Calculated properties

CoMoO(PO4) (C2/c); HSE; maximum on-site magnetic moment 2.55 Bohr magnetons; volume magnetization μ_0M 0.00 T; E(lowest non-FM order) − E(FM) -50 meV per magnetic atom
KDy2NiO5 (C2/m); r2SCAN+U (remark: 4f moments left out); maximum on-site magnetic moment 1.53 Bohr magnetons; volume magnetization μ_0M 0.10 T; E(lowest non-FM order) − E(FM) 2 meV per magnetic atom
BiNpTe (I4/mmm); r2SCAN+rVV10; maximum on-site magnetic moment 3.89 Bohr magnetons; volume magnetization μ_0M 0.00 T; Fermi-level spin polarization magnitude 0.0 %; E(lowest non-FM order) − E(FM) -6.5 meV per magnetic atom
MnWO4 (I41/a); r2SCAN+U; maximum on-site magnetic moment 4.41 Bohr magnetons; volume magnetization μ_0M 0.00 T; E(lowest non-FM order) − E(FM) -2 meV per magnetic atom [experiment: MnWO4 (P2/c): ordered moment = 4.6 μB (for Mn, at a low temperature, by neutron powder diffraction, on a polycrystal)]
SrCuF5 (C2/c); HSE; maximum on-site magnetic moment 1.30 Bohr magnetons; volume magnetization μ_0M 0.00 T; E(lowest non-FM order) − E(FM) -67 meV per magnetic atom
Ag2ZrF8 (I422); r²SCAN; maximum on-site magnetic moment 0.58 Bohr magnetons; volume magnetization μ_0M 0.00 T; E(lowest non-FM order) − E(FM) -6 meV per magnetic atom
YPd3B2 (P6/mmm); r²SCAN (remark: the magnetic order is undecided); maximum on-site magnetic moment 0.15 Bohr magnetons; volume magnetization μ_0M 0.00 T; Fermi-level spin polarization magnitude 0.0 %; E(lowest non-FM order) − E(FM) -2 meV per magnetic atom
LiMnCoGe (F-43m); r²SCAN; maximum on-site magnetic moment 3.48 Bohr magnetons; volume magnetization μ_0M 0.74 T; Fermi-level spin polarization magnitude 89 %; E(lowest non-FM order) − E(FM) 20 meV per magnetic atom